formula; space group; theory; bulk modulus [GPa]; observed
In4AsBi3; #215; HSE06; 40; -
Ca5Cu2Au; #140; r2SCAN; 37; -
Sr4Mn3O8Cl2; #139; r2SCAN+U; 75; -
Co2NiGa3; #164; r2SCAN; 177; -
LaRuP; #194; PBEsol; 128; -
Ga2SnTe; #122; PBEsol; 43; -
Ta3Mo5; #229; PET-OMat-S (machine-learned potential); 230; -
YCo; I41/amd; r2SCAN; 65; -
CdAlON; #26; r2SCAN; 139; -
YNi3ZnB; #191; r2SCAN; 154; -
C14H16N2S4; #15; r2SCAN+rVV10; 12; -
Nb11Mo; Cmmm; PBEsol; 188; -
La3NS3; #62; r2SCAN; 54; -
FeRhPtCu; F-43m; r2SCAN; 220; -
YbAgGe; #189; AM05; 78; -
cubic boron arsenide; -; r2SCAN+D4; 144; bulk modulus = 148 GPa (zinc blende)